Calculated properties

formula, symmetry, functional, remark, formation energy [eV atom⁻¹], observed
AgNiP, P-6m2, LDA, -, -0.05, -
Mg3Ag2Ga4, C2/m, r2SCAN, -, -0.13, -
AcAlRuO6, P-31c, r2SCAN, -, -2.40, -
cubic Laves phase YIr2, -, PBE, -, -0.80, formation enthalpy -178 kJ/mol (by direct-synthesis calorimetry)
B2S3, R3, r2SCAN, -, -0.47, B2S3 (phase not stated): formation enthalpy -0.491 eV/atom (298 K)
Au5FCl4, I4/mmm, optB86b-vdW, doubtful: it includes the strain energy of another functional's geometry, 0.00, -
Mo5SiB2, I4/mcm, r2SCAN, -, -0.42, -
xenotime-type ScPO4, -, rev-vdW-DF2, -, -3.05, -
NiCuGa6, Cmmm, r2SCAN, -, -0.12, -
LaRu2GeP, I4mm, SCAN, -, -0.98, -
C8H20N2O2Sn, Aea2, r2SCAN+rVV10, -, -0.25, -
MgCrRu2, P4/mmm, r2SCAN, -, 0.06, -